Computed values

* MgCdHg2Te4 in P3m1: HSE06 calculated smallest direct gap 0.760 eV, hole mass (harmonic mean over directions) 0.164 m_e
* CsNa2SbSe3S in Cm: DD-r2SCANH calculated band gap 3.66 eV
* PrNbO4 in C2/c: r²SCAN hole mass (at 6° from the normal to the ab plane) 1.4 m_e, hole mass (at 6° from a) 2.0 m_e, hole mass (along b) 10 m_e
* film of RbCaF3(110) [Pm-3m] on IrSb3(110) [Im-3]: r2SCAN+rVV10 shortest distance across 2.22 Å
* MnCN2 in R-3m: r²SCAN lattice constant a 3.324 Å, lattice constant c 14.28 Å, density 3.463 g/cm³, mean distance to the nearest neighbour 1.481 Å [experimental value: a = 3.358, c = 14.347 Å (293 K, X-ray diffraction)]
* Li3As in P6_3/mmc: r²SCAN volume 15.9 Å³/atom [experimental value: volume = 16.27 Å³/atom (diffraction)]
* Hf2TaPd in P4/mmm: r²SCAN bulk modulus 154 GPa
* Ca3MgAu2 in Immm: r²SCAN states at Fermi level with spin-orbit coupling 0.58 per eV per atom